* thortveitite (Sc2Si2O7) (C2/m): PBEsol bulk elastic modulus 167 GPa
* Ta2GeC (P63/mmc): r2SCAN, from the Fermi surface average plasma frequency 4.74 eV
* Na3AsS4 (P-421c): r2SCAN energy above the convex hull of competing phases -31 meV/atom
* AlSiO2(PO4) (P1, triclinic): r2SCAN calculated smallest valence-to-conduction band separation at the same k-point 6.38 eV
* ScInN2 (P4/mmm, tetragonal), at 6 gigapascals: GW (G0W0@LDA) calculated minimum vertical band gap 1.984 eV
* RbO3Br (R3m, rhombohedral), +1% biaxial strain parallel to (0001): HSE06@PBE calculated energy gap 5.32 eV
* LiBF4 (Cmcm): HSE06 calculated energy gap 11.49 eV
* TiSiO4 (Cmmm, orthorhombic): vdW-DF E_f -3.03 eV/atom
* SrAuCl (P4/nmm): r2SCAN+rVV10 E_f -1.57 eV/atom
* FeCO3 (C2/c): r2SCAN+U+rVV10 volume 9.7 Å³/atom [experimental value: FeCO3 (R-3c): volume 9.75 Å³/atom (diffraction)]
* CuCo3Ru4O12 (Im-3, cubic), double counting: fixed, kelvin: 600: PBEsol+DMFT at 600 K with a fixed double counting, paramagnetic band gap of the paramagnetic state from DMFT 0.0 eV, largest long-lived local moment along one axis in paramagnetic DMFT 2.3 μB, largest instantaneous local magnetic moment along one axis from DMFT 2.42 μB
* lithium-doped ZnTe with a dopant concentration of 10^16 cm⁻³, grown at 570 °C and anion share 1: HSE (33% exact exchange) defect energies in mass action (remark: an upper limit) common logarithm of the compensating charge per cubic centimetre 12